We ran DFT (r2SCAN) on CoZr2N2Se2 (R-3m) and found that its cell volume per atom is 16 Å^3/atom.
When AsSbSiZn (#9) is calculated with hybrid DFT (HSE06), the cell volume per atom is 24 Å^3/atom.
We ran DFT (r2SCAN) on CuKSe3Zr (#63) and found that its cell volume per atom is 24 Å^3/atom.
We ran DFT (r2SCAN) on Ag7Au4MgPt4 (#160) and found that its cell volume per atom is 17 Å^3/atom.
When LaNi2Al2 (P4/nmm) is calculated with DFT (r2SCAN), the cell volume per atom is 18 Å^3/atom.
When FeNi2Pd8 (#12) is calculated with DFT (r2SCAN), the cell volume per atom is 14 Å^3/atom.
When Br6KTl2Y (#146) is calculated with r2SCAN+rVV10, the cell volume per atom is 36 Å^3/atom.
When HNV2 (#164) is calculated with DFT (r2SCAN), the cell volume per atom is 8 Å^3/atom.
We ran DFT-PBEsol on Zn6NPBi2 (Fm-3m) and found that its cell volume per atom is 18 Å^3/atom.
When Ag3FO4Se (#215) is calculated with SevenNet-0 (machine-learned potential), the cell volume per atom is 16 Å^3/atom.
When TaAs (I41md) is calculated with DFT (r2SCAN), the cell volume per atom is 17 Å^3/atom.
We ran DFT (r2SCAN) on CuIn2Mg (#63) and found that its cell volume per atom is 20 Å^3/atom.
When MgZrIr2 (P4/mmm) is calculated with DFT (r2SCAN), the cell volume per atom is 16 Å^3/atom.
When Ti4Si2CN (P-3m1) is calculated with DFT (r2SCAN), the cell volume per atom is 13 Å^3/atom.
When SnSi3 (Cm) (-1.5% biaxial strain in the (001) plane) is calculated with DFT-PBEsol, the cell volume per atom is 23 Å^3/atom.
We ran DFT (r2SCAN) on YScIrCu (F-43m) and found that its cell volume per atom is 19 Å^3/atom.
When Al2As4BIn (#38) is calculated with DFT-PBEsol, the cell volume per atom is 22 Å^3/atom.
We ran vdW-DF2 on Al4P4SZn (#160) and found that its cell volume per atom is 22 Å^3/atom.
We ran r2SCAN+rVV10 on C6H6AgNO4 (#14) and found that its cell volume per atom is 9 Å^3/atom. Experimentally, C6H6AgNO4 (P21/c) has a volume of 9.99 Å³/atom (296 K, diffraction).
When tin sesquiselenide (Sn2Se3) (#148) is calculated with DFT (r2SCAN), the cell volume per atom is 29 Å^3/atom.
When HfCo2B2 (I4/mmm) is calculated with DFT (r2SCAN), the cell volume per atom is 10 Å^3/atom.
We ran GFN1-xTB (tight binding) on Al5As5GaN (#156) and found that its cell volume per atom is 20 Å^3/atom.
When Rb2(N3)I (P4/mbm) is calculated with r2SCAN+rVV10, the cell volume per atom is 26 Å^3/atom.
We ran DFT (r2SCAN) on a random mixed crystal of Cu2Cd0.75Mn0.25SiS4 (#31) and found that its cell volume per atom is 19 Å^3/atom.